Compound	Space group	Case	Method	Remark	Result	experiment
monoclinic AuSbO₃	C2/m	N_O, 8j site, fractional coordinates 0.13, 0.19, 0.33, in equilibrium with the competing phases the host would decompose into	r²SCAN with HSE06 band edges	The perfect crystal gains by a distortion that a defect or a carrier set off in another calculation, so it is probably unstable at 0 K, and these numbers are for the undistorted form	formation energy for EF in the middle of the band gap 3.99 eV	-
cubic La₆Sn₂CO	Fm3̄m	-	r2SCAN	-	electric field gradient (EFG) Vzz at oxygen nuclei 0.00 ×10²¹ V/m²	-
tetragonal Y₂ScCu₃Ga₄	P4̄m2	-	r2SCAN	-	Y 4d PDOS per atom integrated over occupied states 2.1; occupied Y 4d band center relative to the Fermi level -2.19 eV; Sc 3d PDOS per atom integrated over occupied states 1.8; occupied Sc 3d band center relative to the Fermi level -1.61 eV; Cu 3d PDOS per atom integrated over occupied states 9.7; occupied Cu 3d band center relative to the Fermi level -3.39 eV	-
cubic Li₂Mg₂P₃O₉N	P2₁3	Cl_O, 12b position, fractional coordinates 0.01, 0.89, 0.21, equilibrated with the material's decomposition products	r²SCAN with HSE06 band edges	-	formation energy for EF in the middle of the band gap 1.97 eV	-
triclinic CaCuP₂O₇	P1̄	-	r²SCAN+U	-	volume 12 Å3/atom	CaCuP2O7 (P21/c): volume = 11.77 Å³/atom (diffraction)
LaRuGeN	P4/nmm	-	r2SCAN	-	Ru quadrupolar coupling constant CQ (absolute value) 89.9 MHz; highest Ru NQR frequency 27.0 MHz; electric field gradient (EFG) Vzz at germanium nuclei 3.76 ×10²¹ V/m²; (Vxx − Vyy)/Vzz at the Ge site 0.00; Ge quadrupolar coupling constant CQ (absolute value) 17.8 MHz; highest Ge NQR frequency 2.97 MHz	-
orthorhombic Lu₄CoGe₈(111) surface	Pmm2	NSP calculation	r2SCAN	-	γ_surf 1.2 J/m2	-
orthorhombic YNiSi₃	Cmmm	-	r2SCAN	-	Tc (μ* = 0.10) 2.2 K; Tc (μ* = 0.16) 0.62 K	-